Crystal	Space group	Case	Theory	Remark	Result	experiment
AlKO7P2	P21/c	-	r2SCAN meta-GGA	-	number of electrons in occupied 2p states per O atom 5.1; centre of gravity of the occupied O 2p states with respect to the top of the valence band -2.98 eV	-
AgAuSn2	P4/mmm	on the lattice of AgInSn2	HSEsol	-	min. optical phonon freq. at Γ (imag. as negative) -27.02 cm^-1	-
Br5ClHfRb2	I4mm	-	DFT (PBEsol)	-	mean electronic dielectric constant ε∞ 3.437; direction-averaged n(0) 1.854; birefringence n∥ − n⊥ relative to the optic axis -0.030	-
MgBeSe2	I-42d	Se vacancy	r2SCAN with HSE06 band edges	further charges may be stable	(+/2+) thermodynamic transition level above the valence band edge 1.77 eV; (+/2+) thermodynamic transition level below the conduction band edge 1.88 eV; (0/+) thermodynamic transition level above the valence band edge 2.05 eV; (0/+) thermodynamic transition level below the conduction band edge 1.60 eV; (2−/0) thermodynamic transition level above the valence band edge 3.63 eV; (2−/0) thermodynamic transition level below the conduction band edge 0.02 eV	-
AsFe2NPu	Cmcm	-	HSE06 hybrid DFT	-	computed VBM–CBM gap 0.00 eV	-
Se2Sn	Fd-3m	temperature: 300	r2SCAN meta-GGA	-	lattice thermal conductivity along [001] at 300 K obtained by solving the BTE with r2SCAN force constants 3.68 W m-1 K-1	Se2Sn (P-3m1): thermal conductivity 0.9 W/(m K) (single crystal, along c, 300 K, laser flash)
BaLaPd2	P21/m	-	r2SCAN meta-GGA	-	elastic stiffness C46 2.6 GPa	-
BrCsO3	R3m	(11-20) surface plane, d_slab = 16.1 Å	HISS+SOC	-	surface IP 7.96 eV	-